First-principles data

formula & symmetry & case & theory & volume [Å³/atom] & lab value \\
\hline
tetragonal Ni$_{2}$RuCdC & P4/mmm, tetragonal & - & DFT (PBEsol) & 11.8 & - \\
orthorhombic Cu1 Se3 Sr1 Tm1 & Cmcm, No. 63 & - & DFT (r2SCAN) & 23.9 & - \\
tetragonal Ni$_{2}$MgB$_{2}$ & I4/mmm, tetragonal & - & TM & 9.7 & - \\
rhombohedral Ga$_{2}$Ag$_{2}$SSe$_{3}$ & R3m, rhombohedral & - & BEEF-vdW & 24.9 & - \\
rhombohedral MoGa$_{6}$O$_{12}$ & R$\bar{3}$, rhombohedral & - & DFT (r2SCAN) & 9.9 & - \\
B1 AgBr & - & - & DFT (PBE) & 24.9 & volume 24.07 Å³/atom (diffraction) \\
orthorhombic Cd1 S2 Se1 Te1 Zn3 & Pmm2, No. 25 & - & DFT (PBEsol) & 23.4 & - \\
C9H9ClN2O2 & P-1 & - & r2SCAN+rVV10 & 9.5 & volume 10.20 Å³/atom (298 K, diffraction) \\
L12 Ni$_{3}$Si & - & +2% strain applied along the [110] axis & DFT-LDA & 10.1 & - \\
rhombohedral Ni$_{4}$PdCo$_{2}$ & R$\bar{3}$m, rhombohedral & - & MACE-MPA-0 (machine-learned potential) & 11.7 & - \\
monoclinic Cu$_{5}$Ni & C2/m, monoclinic & - & mBEEF & 11.1 & - \\
ScCoRuP2 & I-4m2 & - & DFT (r2SCAN) & 13.6 & - \\
tetragonal Nb$_{4}$N$_{5}$ & I4/m, tetragonal & - & DFT (PBEsol) & 11.0 & volume 11.28 Å³/atom (diffraction) \\
monoclinic BiPrCs$_{2}$S$_{4}$ & P2/m, monoclinic & - & r2SCAN+rVV10 & 30.8 & - \\
KCoIO6 & P312 & - & DFT (r2SCAN) & 14.4 & - \\
tetragonal CuPS$_{3}$ & P4$_{2}$/mnm, tetragonal & external pressure of 4 GPa & DFT (PBEsol) & 18.1 & - \\
tetragonal KHBr$_{2}$ & I4/mcm, tetragonal & - & SevenNet-0 (machine-learned potential) & 30.3 & - \\
cubic Al$_{3}$Hf & Pm$\bar{3}$m, cubic & external pressure of 12 GPa & HISS & 15.3 & - \\
orthorhombic Pd$_{5}$Ba$_{2}$Ge$_{4}$ & Cmce, orthorhombic & - & DFT (r2SCAN) & 21.1 & volume 20.69 Å³/atom (173 K, diffraction) \\
monoclinic MoYN$_{3}$ & C2/c, monoclinic & - & DFT (r2SCAN) & 14.9 & - \\
cubic Bi$_{4}$Ra$_{3}$O$_{12}$ & Im$\bar{3}$m, cubic & - & DFT (r2SCAN) & 16.9 & - \\
cubic ZnNiY$_{4}$ & F$\bar{4}$3m, cubic & - & DFT (r2SCAN) & 24.7 & - \\
cubic MgLi$_{3}$O & Pm$\bar{3}$m, cubic & - & MACE-MPA-0 (machine-learned potential) & 13.8 & - \\
orthorhombic CaO$_{3}$ & Aea2, orthorhombic & - & MACE-MPA-0 (machine-learned potential) & 12.5 & - \\